Calculated properties

formula	space group	system	theory	remark	result	measured
CaGe2HfO7	C2	-	DFT-r2SCAN	signs depend on the cell's orientation	ions' part of the Pockels coefficient (r43) -5.09 pm/V; ions' part of the Pockels coefficient (r41) 3.90 pm/V; ions' part of the Pockels coefficient (r32) -1.28 pm/V; ions' part of the Pockels coefficient (r61) 0.92 pm/V; ions' part of the Pockels coefficient (r52) 0.67 pm/V; ions' part of the Pockels coefficient (r22) -0.68 pm/V	-
C9H3Cl2NO2S	C2/c	at 4.5 GPa	HSE06+D3	-	lattice constant a 16.87 Å; lattice constant b 5.545 Å; lattice constant c 18.09 Å; density 2.200 g/cm³; mean distance to the nearest neighbour 1.312 Å; shortest distance from C to its first shell of neighbours 1.071 Å	C9H3Cl2NO2S (C2/c): a = 18.03 Å (single crystal, 120 K, single-crystal X-ray diffraction, on the paper's own axes)
C5H8S2	P2_1/c	-	r2SCAN+rVV10	-	elastic constant (C44) 6.0 GPa; elastic constant (C55) 9.0 GPa; elastic constant (C66) 8.6 GPa; elastic constant (C15) 0.9 GPa; elastic constant (C25) 1.2 GPa; elastic constant (C35) 3.7 GPa	-
SnTe3Tl4	I4/mcm	-	r2SCAN + spin-orbit coupling	-	valence spin splitting 0.00 meV; valence spin splitting coefficient α 0.00 eV Å; conduction spin splitting 0.00 meV; conduction spin splitting coefficient α 0.00 eV Å	-
AlLaSe2	Pm	-	DFT-r2SCAN	-	rms displacement at 298 K (La, a) 0.079 Å; rms displacement at 298 K (La, b) 0.077 Å; rms displacement at 298 K (La, c) 0.084 Å; rms displacement at 298 K (Al, a) 0.123 Å; rms displacement at 298 K (Al, b) 0.097 Å; rms displacement at 298 K (Al, c) 0.093 Å	-
LaTeF	P-6m2	-	DFT-HSE06	-	electronic permittivity 6.64; refractive index 2.58; birefringence 0.133; reflectance below the gap 0.194; electronic polarisability 11.4 Å³ per formula unit	-
Ga3IrY3	C2/m	-	DFT-r2SCAN	-	shear modulus 47 GPa; Young's modulus 120 GPa	-
cubic perovskite CsMgCl3	Pm-3m	-	DFT-r2SCAN	-	formation energy -2.2 eV per atom	-
Al2CuMn	I4/mmm	-	r2SCAN, for the best-conducting or the mean polarisation	above a zero of ε1 at 0.70 eV that is too damped to count	energy of the lowest plasmon for the best-conducting or the mean polarisation 17.40 eV	-
C12H12Cl4Cu2N6	C2/c	-	r2SCAN+rVV10 shifted to the HSE06 gap	-	onset of direct absorption at 1 per μm 2.91 eV; calculated onset above band gap 0.04 eV; onset of direct absorption at 10 per μm 3.53 eV; direct absorption at 589 nm 0.00 per μm; efficiency of an ideal solar cell 0.5 μm thick by direct absorption 3.9 %	-
FInSe	P6_3mc	-	DFT (LDA)	-	volume 18 Å³ per atom	-
HfLaPd6	P4/mmm	-	DFT-r2SCAN	-	resistivity times mean free path along worst axis 34.0 ×10⁻¹⁶ Ω m²	-
Ca2FeN2	C2/m	-	DFT-r2SCAN	-	magnetisation 0.00 T; lead of parallel spins over the best other order -343 meV per magnetic atom	-
Hg2In3Na3Te8	P-4	1.5 GPa	DFT-r2SCAN	-	volume 36 Å³ per atom	-
BaBi2Se4	Cmcm	-	r2SCAN shifted to the HSE06 gap + spin-orbit coupling	-	refractive index at long wavelengths 3.89; electronic permittivity 15.1; refractive index at 589 nm 4.38; birefringence at long wavelengths 0.354; birefringence at 589 nm 0.415; onset of direct absorption at 1 per μm 0.66 eV	-
CoLa3O6S3W	P6_3/m	Mg dopant on a La site	r2SCAN with HSE06 band edges	further charges may be stable	unpaired electrons (charge 0) 1; unpaired electrons (charge -1) 0.00	-
CdMg3Se4	P-43m	-	r2SCAN+rVV10 shifted to the HSE06 gap	-	onset of direct absorption at 10 per μm 4.11 eV; direct absorption at 589 nm 0.00 per μm; efficiency of an ideal solar cell 0.5 μm thick by direct absorption 3.9 %	-
HfAl8C7	R-3m	(10-11) surface	DFT-r2SCAN	-	surface energy 2.0 J/m²	-
β-Ca2O4Si	P2_1/c	vacant Si site, optimal growth conditions for forming the defect	r2SCAN with HSE06 band edges	further charges may be stable	formation energy with Fermi level at valence band top (charge -4) 15.60 eV	-
Ca2Sb2SeSr2	I4/mmm	-	SevenNet-0 (machine-learned potential)	-	shear modulus (Hill average) 9.19 GPa; Young's modulus (Hill average) 25.09 GPa; elastic constant C11 67.58 GPa; elastic constant C12 12.20 GPa; elastic constant C13 11.54 GPa; elastic constant C33 73.13 GPa	-
CrO3	Ama2	-	r2SCAN+rVV10	-	net magnetic moment 0.0 μB per atom	-
Nb2PdRuSn2	I-42d	-	DFT-r2SCAN	signs depend on the cell's orientation	second-harmonic coefficient (d14) -222 pm/V	-
AuCrNNi2	P4/mmm	-	DFT-PBEsol	not the ground state	net magnetic moment 0.5 μB per atom	-
(100)-oriented CNTi2 surface	P4/mmm	outermost layer a half layer of TiC, subsurface TiN	DFT-r2SCAN	-	tensile surface stress averaged over directions 0.9 N/m	-
Gd2Zr2O7	C2/m	-	DFT-PBEsol	-	volume 17 Å³ per atom	-
NaO3Ru	R-3	-	DFT-r2SCAN	-	electron mass (along c) 4.0 m_e	-
VRh2Ir	Cmcm	-	DFT-r2SCAN	-	plasma frequency 4.98 eV; rms Fermi velocity 5.20 ×10⁵ m/s; resistivity times mean free path 10.7 ×10⁻¹⁶ Ω m²; lowest plasma frequency 4.81 eV; highest plasma frequency 5.29 eV; resistivity times mean free path along best axis 9.13 ×10⁻¹⁶ Ω m²	-
Ag3Co4O12Sr	Im-3	-	r2SCAN+U	-	unscreened plasma energy of free electrons 2.90 eV; sunlight absorbed by an opaque piece 62 %; daylight through a 10 nm film 40 %; mean interband ε2 from 800 to 2500 nm 11	-
N4NiPu2Sr	Cmcm	-	DFT-r2SCAN	-	mean Bader charge (Sr) 1.49 e; mean Bader charge (Ni) 0.60 e; mean Bader charge (Pu) 1.98 e; mean Bader charge (N) -1.51 e	-
K2O3Ti	Pnma	-	r2SCAN+rVV10	-	bulk modulus 55 GPa	-
anti-CdI2-type Ti2O	P-3m1	+3% shear strain between [11-20] and [1-100]	DFT-r2SCAN	-	density of states within about 0.2 eV of the Fermi level 0.326 states/eV per atom; mean Fermi velocity 4.155 10⁵ m/s; energy relative to the unstrained cell 4.499 meV/atom; shear stress 3.940 GPa	-
InF3	R-3c	interstitial In	r2SCAN with HSE06 band edges	further charges may be stable	emission width at 300 K (hole capture at charge +2) 0.72 eV	-